- AlGaY (Pnma): r2SCAN meta-GGA formation energy relative to the convex hull 28 meV atom⁻¹, cohesive energy of the solid 4.17 eV/atom, electronic density of states at the Fermi level N(EF) 0.56 per eV per atom, unrenormalized Sommerfeld coefficient γ0 3.93 mJ/(mol K²), ρ 5.02 g cm⁻³
- Al4Pt3PdY2 (P-4m2): r2SCAN meta-GGA formation energy relative to the convex hull 14 meV atom⁻¹, cohesive energy of the solid 5.53 eV/atom, electronic density of states at the Fermi level N(EF) 0.70 per eV per atom, unrenormalized Sommerfeld coefficient γ0 16.5 mJ/(mol K²), ρ 8.88 g cm⁻³, ΔEf with SOC -1.147 eV/atom
- Sn9CaSr2 (P4/mmm): r2SCAN meta-GGA formation energy relative to the convex hull 77 meV atom⁻¹, cohesive energy of the solid 3.28 eV/atom, electronic density of states at the Fermi level N(EF) 0.22 per eV per atom, unrenormalized Sommerfeld coefficient γ0 6.2 mJ/(mol K²), ρ 6.38 g cm⁻³, ΔEf with SOC -0.362 eV/atom
- InPbBr3 (P2_1/m): r2SCAN+rVV10 50 K vibrational entropy 77.0 J/(mol K), 100 K vibrational entropy 148.5 J/(mol K), 200 K vibrational entropy 230.5 J/(mol K), 298 K vibrational entropy 279.5 J/(mol K), 600 K vibrational entropy 366.0 J/(mol K), 1000 K vibrational entropy 429.5 J/(mol K)
- ZnRhLaGe2 (I-4m2): PBEsol+DMFT Sommerfeld coefficient 5.875 mJ/(mol K²)
- Al3Pd5 (Cmmm): PET-OMAD-S (machine-learned potential) lowest zone-centre optic mode frequency (negative when imaginary) 57.61 1/cm, αV/3 (300 K) 12.15 ×10⁻⁶ K⁻¹, mean Gruneisen parameter ⟨γ⟩ (300 K) 2.236, Cp (300 K) 190.16 J/(mol K), entropy at 298.15 K 254.72 J/(mol K)
- CsRb3Se2 (Pmc21): r2SCAN+rVV10 CV,m at 50 K 102.6 J/(mol K), CV,m at 100 K 134.4 J/(mol K), CV,m at 200 K 145.8 J/(mol K), CV,m at 298 K 147.6 J/(mol K), CV,m at 600 K 149.4 J/(mol K), CV,m at 1000 K 149.4 J/(mol K)
- LaRhAl5 (P4/mmm): r2SCAN meta-GGA formation energy relative to the convex hull 86 meV atom⁻¹, cohesive energy of the solid 4.49 eV/atom, electronic density of states at the Fermi level N(EF) 0.25 per eV per atom, unrenormalized Sommerfeld coefficient γ0 4.20 mJ/(mol K²), ρ 4.63 g cm⁻³
- Ru3ZnAl4 (Pmmm): PBEsol+DMFT Sommerfeld coefficient 6.776 mJ/(mol K²)
- RuScSi (P-62m): PBEsol+DMFT Sommerfeld coefficient 2.211 mJ/(mol K²); vs lab value: RuScSi (Pnma): Sommerfeld coefficient 12.09 mJ/(mol K²) (from 1.8 to 6 K, from the heat capacity, on a polycrystal)
- AlMg2Ca5 (Pbam): r2SCAN meta-GGA formation energy relative to the convex hull 55 meV atom⁻¹, cohesive energy of the solid 2.26 eV/atom, electronic density of states at the Fermi level N(EF) 0.74 per eV per atom, unrenormalized Sommerfeld coefficient γ0 14.08 mJ/(mol K²), ρ 1.75 g cm⁻³
- Ga2MnSbO8 (Cmmm), at a pressure of 10 GPa: PBEsol+DMFT Sommerfeld coefficient 16.90 mJ/(mol K²)
- Pd3Sr2O8 (C2/m): r2SCAN meta-GGA 50 K vibrational entropy 17 J/(mol K), 100 K vibrational entropy 61 J/(mol K), 200 K vibrational entropy 160 J/(mol K), 298 K vibrational entropy 248 J/(mol K), 600 K vibrational entropy 443 J/(mol K), 1000 K vibrational entropy 601 J/(mol K)
- TlNbB2O6 (Pna21): r2SCAN meta-GGA CV,m at 50 K 45 J/(mol K), CV,m at 100 K 82 J/(mol K), CV,m at 200 K 131 J/(mol K), CV,m at 298 K 162 J/(mol K), CV,m at 600 K 211 J/(mol K), CV,m at 1000 K 233 J/(mol K)
- CaPd (Cmcm): r2SCAN meta-GGA formation energy relative to the convex hull 0.0 meV atom⁻¹, cohesive energy of the solid 3.76 eV/atom, electronic density of states at the Fermi level N(EF) 0.30 per eV per atom, unrenormalized Sommerfeld coefficient γ0 1.42 mJ/(mol K²), ρ 5.24 g cm⁻³
- Rb2PbO3 (Cmc21): r2SCAN meta-GGA CV,m at 50 K 53.4 J/(mol K), CV,m at 100 K 87.6 J/(mol K), CV,m at 200 K 118.8 J/(mol K), CV,m at 298 K 132.6 J/(mol K), CV,m at 600 K 144.6 J/(mol K), CV,m at 1000 K 147.6 J/(mol K)
- Ir3MoZr4 (I4/mmm): PBEsol+DMFT Sommerfeld coefficient 8.400 mJ/(mol K²)
- amorphous Hf46La39Ta15 oxide: r2SCAN+rVV10 (remark: a learned potential made the glass) phonon contribution to the entropy at 300 K 2.72 k_B per atom, zero-point energy 61.8 meV atom⁻¹
- AlVCo2 (Fm-3m): PBEsol+DMFT at 600 K with a fixed double counting percentage of magnetic-ion-derived states at the poorer edge of the DMFT gap Eg, reported as 0 if Eg is zero or set by a wide band 0.00 %, electronic heat capacity coefficient by DMFT 37.2 mJ/(mol K²)
- PdPtRhTa (I-4m2): PBEsol+DMFT Sommerfeld coefficient 5.716 mJ/(mol K²)
- cubic nickel diphosphide (NiP2) (Pa-3): r2SCAN meta-GGA 50 K vibrational entropy 1.2 J/(mol K), 100 K vibrational entropy 9.0 J/(mol K), 200 K vibrational entropy 33.9 J/(mol K), 298 K vibrational entropy 56.4 J/(mol K), 600 K vibrational entropy 103.5 J/(mol K), 1000 K vibrational entropy 140.4 J/(mol K); vs lab value: NiP2 (C2/c): standard entropy 73.3 J/(mol K) (298 K)
- Sn4Pd5Sr2 (Fmmm): r2SCAN meta-GGA formation energy relative to the convex hull 69 meV atom⁻¹, cohesive energy of the solid 4.03 eV/atom, electronic density of states at the Fermi level N(EF) 0.57 per eV per atom, unrenormalized Sommerfeld coefficient γ0 14.7 mJ/(mol K²), ρ 7.69 g cm⁻³, ΔEf with SOC -0.652 eV/atom
- Ni2La3S6 (I4/mmm), -1.2% (001) biaxial strain: PBEsol+DMFT Sommerfeld coefficient 30.90 mJ/(mol K²)
- non-crystalline SnO2-ZnO-GeO2 (molar ratio 74:17:9): r2SCAN+rVV10 (remark: a learned potential made the glass) phonon contribution to the entropy at 300 K 2.41 k_B per atom, zero-point energy 68.5 meV atom⁻¹
- Hf2GaC (R3m): r2SCAN meta-GGA formation energy relative to the convex hull 58 meV atom⁻¹, cohesive energy of the solid 6.60 eV/atom, electronic density of states at the Fermi level N(EF) 0.22 per eV per atom, unrenormalized Sommerfeld coefficient γ0 2.04 mJ/(mol K²), ρ 11.2 g cm⁻³, ΔEf with SOC -0.810 eV/atom
- Mg2Au2Sb (P4/mbm): r2SCAN meta-GGA formation energy relative to the convex hull 111 meV atom⁻¹, cohesive energy of the solid 2.98 eV/atom, electronic density of states at the Fermi level N(EF) 0.32 per eV per atom, unrenormalized Sommerfeld coefficient γ0 3.75 mJ/(mol K²), ρ 9.49 g cm⁻³, ΔEf with SOC -0.430 eV/atom
- TiTaWAl (F-43m), (110) surface, 4.5 Å film: PBEsol+DMFT Sommerfeld coefficient 13.452 mJ/(mol K²)
- TaFe2Si (Cmcm): r2SCAN meta-GGA formation energy relative to the convex hull 84 meV atom⁻¹, cohesive energy of the solid 5.80 eV/atom, electronic density of states at the Fermi level N(EF) 0.63 per eV per atom, unrenormalized Sommerfeld coefficient γ0 5.96 mJ/(mol K²), ρ 10.18 g cm⁻³, ΔEf with SOC -0.315 eV/atom
- ZrPdSrTe3 (P2_1/m): r2SCAN+rVV10 formation energy relative to the convex hull 25 meV atom⁻¹, cohesive energy of the solid 4.56 eV/atom, electronic density of states at the Fermi level N(EF) 0.10 per eV per atom, unrenormalized Sommerfeld coefficient γ0 1.44 mJ/(mol K²), ρ 6.67 g cm⁻³, ΔEf with SOC -1.235 eV/atom
- Zn4IrRh3 (P4/mmm): r2SCAN meta-GGA formation energy relative to the convex hull 24 meV atom⁻¹, cohesive energy of the solid 4.04 eV/atom, electronic density of states at the Fermi level N(EF) 0.55 per eV per atom, unrenormalized Sommerfeld coefficient γ0 10.24 mJ/(mol K²), ρ 11.85 g cm⁻³, ΔEf with SOC -0.365 eV/atom
- zircon-type ScVO4 (I41/amd): r2SCAN meta-GGA αV/3 (300 K) 5.280 ×10⁻⁶ K⁻¹, mean Gruneisen parameter ⟨γ⟩ (300 K) 1.006, Cp (300 K) 109.80 J/(mol K), entropy at 298.15 K 107.40 J/(mol K); vs lab value: linear thermal expansion coefficient 12.95 10⁻⁶/K (zircon, along c, 293 to 1473 K, high-temperature XRD)
- Au3Ge2 (P-1): r2SCAN meta-GGA formation energy relative to the convex hull 115 meV atom⁻¹, cohesive energy of the solid 3.49 eV/atom, electronic density of states at the Fermi level N(EF) 0.30 per eV per atom, unrenormalized Sommerfeld coefficient γ0 3.55 mJ/(mol K²), ρ 12.9 g cm⁻³, ΔEf with SOC 0.110 eV/atom